Compound & Symmetry & Case & Method & Remark & Result & experimental value \\
\hline
CdMnSSe & #25 & spins antiparallel between neighbouring (110) planes & r2SCAN & - & largest spin moment on one atom 4.134 μB & - \\
Cr$_2$TiW$_2$N$_5$ & #156 & (0001) plane strained biaxially by +2%, remaining dimensions unchanged & PBEsol & doubtful & largest spin moment on one atom 1.164 μB & - \\
FePb$_4$S$_2$Te$_3$ & #107 & - & HSE06 & - & largest spin moment on one atom 3.568 μB & - \\
BaPtTe & #194 & neutral O interstitial, 24-site supercell & B1WC & - & largest spin moment on one atom 0.000 μB & - \\
NiGa2S4 & C2/m & - & HSE06 & - & largest spin moment on one atom 1.559 μB & - \\
SrMn$_2$As$_2$ & #139 & pressurized to 0.5 GPa & PBEsol+SOC & - & largest spin moment on one atom 3.477 μB; largest orbital moment on one atom, in size 0.020 μB & SrMn2As2 (trigonal CaAl2Si2-type, P-3m1) at ambient pressure: ordered moment 3.6 μB (for Mn, neutron diffraction) \\
Sr$_4$MoAlO$_8$ & #65 & - & BEEF-vdW & doubtful: differences from other cells or methods may come from unequal k-meshes, smearings or other settings & largest spin moment on one atom 0.783 μB & - \\
double perovskite La2NiRuO6 & - & - & r2SCAN+rVV10 & - & largest spin moment on one atom 1.659 μB & - \\
K$_2$NaUBr$_6$ & #225 & - & HSE06 & - & largest spin moment on one atom 2.738 μB & - \\
Cs$_2$FeSe$_2$O$_6$ & #166 & - & HSE06 & - & largest spin moment on one atom 3.700 μB & - \\
PrSF & #129 & - & MVS & - & largest spin moment on one atom 1.872 μB & - \\
LiLa2FeO6 & R-3 & - & PBEsol+SOC & not the ground state & largest spin moment on one atom 2.280 μB; largest orbital moment on one atom, in size 0.001 μB & - \\
K$_2$Mn$_3$S$_4$ & #13 & - & TM & not the ground state & largest spin moment on one atom 4.323 μB & - \\
TlCoCl$_3$ & #194 & 90° spin spiral & WC & - & largest spin moment on one atom 2.374 μB; energy relative to the parallel start 48.06 meV per Co atom & - \\
LiFeBr$_2$I$_2$ & #5 & - & vdW-DF2 & - & largest spin moment on one atom 3.533 μB & - \\
B20 MnSi & - & - & HSEsol & - & largest spin moment on one atom 1.229 μB & ordered moment 0.4 μB (for Mn, roughly, in the limit of 0 K) \\
Mg$_4$NiO$_5$ & #12 & (100) surface plane, 8.6 Å thick film & HSE06 & - & largest spin moment on one atom 1.675 μB & - \\
perovskite KNiF$_3$ & - & (001) plane strained biaxially by +1.5%, remaining dimensions unchanged & r2SCAN & - & largest spin moment on one atom 1.711 μB; energy relative to the unstrained cell 3.043 meV/atom; mean in-plane stress, positive in tension 3.063 GPa & unstrained KNiF3 (perovskite, Pm-3m): ordered moment 1.9 μB (for Ni, neutron diffraction) \\
alpha-NiMoO$_4$ & - & - & r2SCAN+rVV10 & - & largest spin moment on one atom 1.654 μB & ordered moment 1.62 μB (for Ni, 1.5 K, neutron powder diffraction) \\
MgCdCoAs2O8 & P1 & -0.8% biaxial strain in the (001) plane & PBEsol+SOC & - & largest spin moment on one atom 2.564 μB; largest orbital moment on one atom, in size 0.152 μB & - \\
KMnCl$_3$ & #11 & (001) surface plane, 8.0 Å thick film & EV93 & not the ground state & largest spin moment on one atom 4.461 μB & - \\
CoPt$_3$O$_6$ & #65 & - & MS1 & not the ground state & largest spin moment on one atom 2.712 μB & - \\
MoGaO$_3$ & #15 & (001) surface plane, 7.8 Å thick film & LDA & not the ground state & largest spin moment on one atom 1.594 μB & - \\
MgV$_2$P$_2$O$_{10}$ & #12 & +2% [010] uniaxial strain & rev-vdW-DF2+U & - & largest spin moment on one atom 1.034 μB & - \\